Calculated properties

potassium silver zirconium selenide (KAg₃ZrSe₄) in No. 215, under uniaxial strain of -0.8% in the [110] direction
functional: r2SCAN
volume: 30.3 Å³/atom

magnesium beryllium tungsten nitride (MgBeW₂N₄) in No. 160
functional: r2SCAN
volume: 9.3 Å³/atom

intermetallic Pd₂AuIn in No. 51
functional: r2SCAN
volume: 16.7 Å³/atom

chromium niobium fluoride (CrNbF₆) in No. 123, spin-polarized, FM
functional: optB88-vdW
remark: doubtful: the cell isn't fully relaxed
volume: 16.0 Å³/atom
experiment: CrNbF6 (I4/mmm): volume 16.22 Å³/atom (293 K, diffraction)

SrTiO3 in Imma
functional: r2SCAN
volume: 11.9 Å³/atom
experiment: SrTiO3 (Pm-3m): volume 11.85 Å³/atom (diffraction)

K3Na3CdBr8 in R-3m
functional: r2SCAN+rVV10
volume: 31.3 Å³/atom

Fe2Si in P-3m1, -0.5% biaxial strain in the (0001) plane
functional: MACE-MPA-0 (machine-learned potential)
volume: 10.9 Å³/atom

intermetallic CaLaGa₂ in No. 38
functional: r2SCAN+rVV10
volume: 26.9 Å³/atom

D022 TiAl₃ in No. 139
functional: PBEsol
volume: 15.6 Å³/atom

aluminum tungsten nitride (Al₂WN₄) in No. 7
functional: r2SCAN
volume: 13.0 Å³/atom

titanium germanide (Ti₅Ge₃) in No. 193
functional: PET-OMATPES (a learned potential that was trained on r2SCAN), at its own relaxed structure and not DFT's
volume: 16.1 Å³/atom
experiment: volume 16.06 Å³/atom (diffraction)

barium iridium zinc selenide (Ba₂IrZnSe₆) in No. 225
functional: SOGGA11
volume: 25.3 Å³/atom